First-principles data

Formula  Space group  Theory  Volume [Å³ per atom]  observed
Ba2MgMn3N4  P-6m2, #187  r2SCAN  15.1  -
Nb8V2Re4O7  P4/mmm, #123  r2SCAN  13.0  -
Sc2TaC2  P-3m1, #164  r2SCAN+D4  14.3  -
ordered Mg0.75Zn0.25Se  Amm2, #38  PBEsol  25.2  -
silver(I) arsenate  P-43n, #218  r2SCAN  14.5  volume 14.31 Å³/atom (diffraction)
La2Ba2S3OCl2  Pm, #6  HSE06  33.6  -
InSe  C2/m  r2SCAN+rVV10  29.8  -
Pb2Cd2S3Se  R3m  MACE-MPA-0+D3(BJ) (machine-learned potential)  23.4  -